Ta2CrFe3 in #166 by r2SCAN meta-GGA => calculated band gap with spin-orbit coupling 0.00 eV
MgZnSe2 in R3m by r2SCAN+rVV10 and r2SCAN (remark: signs depend on the cell's orientation) => piezoelectric stress coefficient (e15) -0.11 C/m², piezoelectric stress coefficient (e22) -0.10 C/m², piezoelectric stress coefficient (e31) -0.08 C/m², piezoelectric stress coefficient (e33) 0.16 C/m²
C12H14Br2N2Zn in C2/c by r2SCAN+rVV10 => mean Bader basin volume (N) 12.8 Å³, mean Bader basin volume (H) 6.0 Å³, mean Bader basin volume (Zn) 12.5 Å³, mean Bader basin volume (C) 11.2 Å³, mean Bader basin volume (Br) 39.0 Å³
Mn3Sn2V(PO4)6 in #146 by HSE06 hybrid DFT => sizes of the largest moments within atomic spheres (Mn) 4.23 μB, sizes of the largest moments within atomic spheres (V) 0.78 μB
P-3m1 Sc2C(10-10) on I4/mmm Ca4Bi2O(001) by r2SCAN+rVV10 (remark: this method failed a lab check: work of separation) => work of separation 1.00 J/m²
Cs2HgO2(001) (I4/mmm)/MgO(100) (Fm-3m) by r2SCAN+rVV10 => work of separation 0.249 J/m², shortest distance across 3.19 Å, interface dipole -0.762 eV
LaCuO3 in #221 by r2SCAN meta-GGA => volume 11.3 Å³ per atom; vs lab value: LaCuO3 (P4/mmm): volume = 11.59 Å³/atom (diffraction)
kesterite-type Cu2ZnGeS4, substitutional N on the S site by r2SCAN with HSE06 band edges => transition level above valence band (0/-1) 0.10 eV, transition level below conduction band (0/-1) 1.81 eV